First-principles data

Task: estimate the r2SCAN+rVV10 result for As₄Sn₃Sr (R3̄m).
Answer: V/N 25 Å^3/atom

Measurements on RbBF4 (Pnma) find a volume of 15.61 Å³/atom (diffraction).
Task: estimate the r2SCAN+rVV10 result for RbBF4 (I41/amd).
Answer: V/N 16 Å^3/atom

Task: estimate the r2SCAN+U result for CrF₆K₂Mg (P4/mmm).
Answer: V/N 14 Å^3/atom

Task: estimate the r2SCAN+rVV10 result for BCLi (P6₃/mmc).
Answer: V/N 8 Å^3/atom